Simulation summary

Within revPBE+D3, V4O7 (space group P-1) is found to have a net moment of 0.55 μB per atom. Sr<sub>6</sub>IrO (space group P-31m, #162) was studied in GGA-PBEsol, where its bulk modulus equals 18 GPa. Within r2SCAN meta-GGA, BiNb2O6 (space group C2/m) is found to have a nearest neighbours (Nb–O) of 1.88 Å and a nearest neighbours (Bi–O) of 2.37 Å. Within r2SCAN meta-GGA, a neutral vacant Co site (Va_Co) in orthorhombic InCo2Sm (space group Pmma) (Wyckoff 2e, x = 0.25, y = 0, z = 0.92, cobalt-rich growth conditions) is found to have a unrelaxed formation energy of 1.29 eV and a change of net moment without 4f moments of 3.2 μB. Tl<sub>2</sub>GeS<sub>3</sub> (space group P-1, #2) was studied in HSE06 hybrid DFT, where its volume equals 29.4 Å³ per atom. TaNbWAl9 (space group Fmm2) was studied in r2SCAN+SOC, where its density of states within about 0.4 eV of the Fermi level equals 0.291 states/eV per atom. A randomly substituted solid solution of Nb<sub>0.5</sub>Ta<sub>0.5</sub>S<sub>3</sub> (space group P2<sub>1</sub>/m, #11) was studied in r2SCAN+rVV10, where its volume equals 18.8 Å³ per atom. Within r2SCAN+rVV10, Cu<sub>15</sub>Mg<sub>8</sub>Ge<sub>8</sub>NbTe<sub>32</sub> (space group I-4, #82) (remark: the magnetic order is undecided) is found to have a largest atomic moment of 0.78 μB, a magnetisation of 0.01 T, a size of the spin polarisation at Fermi level of 2 % and a lead of parallel spins over the best other order of 0.0 meV per magnetic atom. BaSrRu<sub>2</sub>O<sub>8</sub> (space group R-3, #148) was studied in HSE06 hybrid DFT, where its computed least direct gap equals 2.62 eV. GdPt (space group Pnma, #62) was studied in DFT-LDA, where its energy of formation equals -1.21 eV per atom. As measured, GdPt (Pnma) has a formation enthalpy of -218.6 kJ/mol (powder, direct synthesis calorimetry). ZnBe<sub>3</sub>Se<sub>4</sub> (space group P-43m, #215) was studied in r2SCAN+rVV10, where its bulk modulus equals 78 GPa. Within r2SCAN+rVV10, CH8BeF4LiNO (space group P2_1/c) is found to have an energy above hull of 34 meV/atom, a cohesive energy of 4.08 eV/atom and a density of 1.68 g/cm³. PtCrTaO6 (space group P42nm) was studied in r2SCAN+U, where its energy above hull equals 13 meV/atom, its density equals 8.87 g/cm³ and its formation energy with spin-orbit coupling equals -2.155 eV/atom. Within r2SCAN meta-GGA, ZrNiCu<sub>2</sub> (space group I4/mmm, #139) is found to have an energy of formation of -0.16 eV per atom. Co4Rh3 (space group I4/mmm) was studied in r2SCAN + spin-orbit coupling, where its magnetic anisotropy constant equals 3.30 MJ/m³, its magnetic anisotropy energy equals 0.44 meV per magnetic atom, its magnetic anisotropy field equals 5.9 T, its magnetic hardness parameter equals 1.46, its bound on the energy product equals 388 kJ/m³ and its spin magnetisation equals 1.40 T. Within r2SCAN + spin-orbit coupling, p-type transport in Ca<sub>3</sub>B<sub>2</sub>S<sub>6</sub> (space group C2/c, #15) is found to have a Seebeck coefficient at 300 K (doping 1e+18 per cm³) of 652 μV/K, a Seebeck coefficient at 300 K (doping 1e+19 per cm³) of 454 μV/K and a Seebeck coefficient at 300 K (doping 1e+20 per cm³) of 255 μV/K. Within r2SCAN meta-GGA, alpha-AgSbS<sub>2</sub> (space group C2/c, #15) is found to have an elastic constant (C44) of 10.6 GPa, an elastic constant (C55) of 11.6 GPa, an elastic constant (C66) of 16.4 GPa, an elastic constant (C15) of -7.0 GPa, an elastic constant (C25) of -1.6 GPa and an elastic constant (C35) of -5.4 GPa. Within r2SCAN meta-GGA, Cu<sub>2</sub>Au<sub>3</sub> (space group I4/mmm, #139) is found to have a density of 15.74 g/cm³, an energy above competing phases of -1 meV/atom, a cohesive energy of 3.66 eV/atom and a states at Fermi level of 0.28 per eV per atom. potassium cerium bismuth sulfide (K4CeBi3S8) (space group R-3m) was studied in r2SCAN+rVV10, where its nearest neighbours (Bi–S) equals 2.85 Å, its nearest neighbours (Ce–S) equals 2.86 Å and its nearest neighbours (K–S) equals 3.17 Å. Within r2SCAN with HSE06's shift, amorphous B<sub>0.67</sub>Al<sub>0.33</sub>O<sub>1.04</sub>N<sub>0.31</sub> (remark: a learned potential made the glass) is found to have a computed Tauc gap of 5.71 eV and a refractive index at 633 nm of 1.653. Within HSE06 hybrid DFT, Mg3La3Ir2Au (space group P31m) is found to have a density of states within about 0.4 eV of the Fermi level of 0.555 states/eV per atom. Within r2SCAN + spin-orbit coupling, p-type transport in Sr<sub>8</sub>PtSi<sub>2</sub>O<sub>14</sub> (space group C2, #5) (remark: The holes are so heavy that they may hop rather than move in bands, which the calculation assumes) is found to have a Seebeck coefficient at 600 K (doping 1e+18 per cm³) of 738 μV/K, a Seebeck coefficient at 600 K (doping 1e+19 per cm³) of 539 μV/K, a Seebeck coefficient at 600 K (doping 1e+20 per cm³) of 340 μV/K and a Seebeck coefficient at 600 K (doping 1e+21 per cm³) of 126 μV/K. orthorhombic YFeO<sub>3</sub>(0 0 1) surface (outermost layer O, subsurface 2 O and Y, from the bulk band edges) was studied in HSE06 hybrid DFT, where its surface ionization energy equals 6.07 eV. Within r2SCAN+rVV10 and r2SCAN, Sb2TeS2 (space group R3m) is found to have a mean longitudinal polar phonon of 22 meV.